tetragonal NbPd6Au [No. 123] | r2SCAN meta-GGA | ΔEf: -0.33 eV per atom
cubic Sc4CuAl12 [No. 229] | r2SCAN meta-GGA | ΔEf: -0.41 eV per atom
tetragonal ScAuPd [No. 123] | TM | ΔEf: -0.74 eV per atom
YZr3Zn4 [R-3m] | r2SCAN meta-GGA | ΔEf: -0.29 eV per atom
Ni3ZnSi2 [P1] | r2SCAN meta-GGA | ΔEf: -0.43 eV per atom
rhombohedral MgSc2HfO6 [No. 146] | vdW-DF-C09 (remark: doubtful: it includes the strain energy of another functional's geometry) | ΔEf: -3.75 eV per atom
CaBeZn2S4 [I-42m] | DFT (PBEsol) | ΔEf: -1.11 eV per atom
MgNb2O6 [Pbcn] | HSE06 hybrid DFT | ΔEf: -2.83 eV per atom; vs expt.: formation enthalpy -2576 kJ/mol, or -2.966 eV/atom (powder, DSC heat of reaction of MgO with Nb2O5)
rhombohedral BaCa2Cu2Ga2 [No. 166] | vdW-DF (remark: doubtful: it relaxed to a cell whose proportions differ from the given one's by over 8%) | ΔEf: -0.34 eV per atom
monoclinic Ca5Cd2 [No. 15] | DFT (PBEsol) | ΔEf: -0.19 eV per atom
rhombohedral Au3SbS3 [No. 161] | r2SCAN meta-GGA | ΔEf: -0.18 eV per atom
orthorhombic K2NaHgCl5 [No. 36] | r2SCAN+rVV10 | ΔEf: -1.75 eV per atom
tetragonal Sc5Au4Zn [No. 123] | r2SCAN meta-GGA | ΔEf: -0.77 eV per atom
orthorhombic calcium metaborate [No. 66] | DFT-LDA | ΔEf: -3.00 eV per atom; vs expt.: CaB2O4 (orthorhombic, Pbcn): formation enthalpy -2031 kJ/mol
orthorhombic Ti5Mo2Rh [No. 55] | r2SCAN meta-GGA | ΔEf: -0.28 eV per atom
tetragonal CaFeNiSi2 [No. 119] | MACE-MPA-0 (machine-learned potential) | ΔEf: -0.55 eV per atom
Hf5Ge2B8 [P-6m2] | DFT (PBEsol) | ΔEf: -0.92 eV per atom
tetragonal Ta4MoC4 [No. 87] | r2SCAN meta-GGA | ΔEf: -0.62 eV per atom
BaAg2SiSe2S2 [Fmm2] | PET-OMat-S+D3(BJ) (machine-learned potential) | ΔEf: -0.88 eV per atom
rhombohedral CsSmO2 [No. 166] | DFT (PBEsol) | ΔEf: -2.49 eV per atom
tetragonal Sc2SbN [No. 129] | r2SCAN meta-GGA | ΔEf: -1.56 eV per atom
hexagonal Eu3Hf3Sb4 [No. 187] | r2SCAN meta-GGA | ΔEf: -0.75 eV per atom
KHSe [P21/m] | DFT (PBEsol) | ΔEf: -0.69 eV per atom; vs expt.: KHSe (R-3m): formation enthalpy -150 kJ/mol, or -0.518 eV/atom
monoclinic Rb2Ge3Te5 [No. 12] | DFT-LDA (remark: doubtful: it includes the strain energy of another functional's geometry) | ΔEf: -0.36 eV per atom